Calculated properties

With DFT-PBEsol, we obtain for Gd2BiO2 (I4/mmm) a volume of 20.2 Å³ per atom.

Calculations on monoclinic CuNiF<sub>8</sub> (copper nickel fluoride) (P2/c, No. 13) with DFT (r2SCAN) yield a volume of 11.1 Å³ per atom.

Calculations on AgTlSe (Pnma) with DFT (r2SCAN) yield a volume of 24.8 Å³ per atom. In the lab, it shows a volume of 25.11 Å³/atom (diffraction).

With DFT (r2SCAN), we obtain for tetragonal intermetallic Rh<sub>5</sub>AgSn<sub>2</sub> (P4/mmm, No. 123) a volume of 15.6 Å³ per atom.